Experimental results

[measured] LiTaO3 (R3c, hexagonal axes, Z = 6, 298 K, powder XRD): unit cell volume = 316 Å³
[measured] SbS7IF6 (P212121, 60 atoms per cell, diffraction): unit cell volume = 1343 Å³
[measured] GaSe (P63/mmc, Z = 4, diffraction): unit cell volume = 193.9 Å³
[measured] K2SO4 (Pnma, Z = 4, 200 K, diffraction): unit cell volume = 430.2 Å³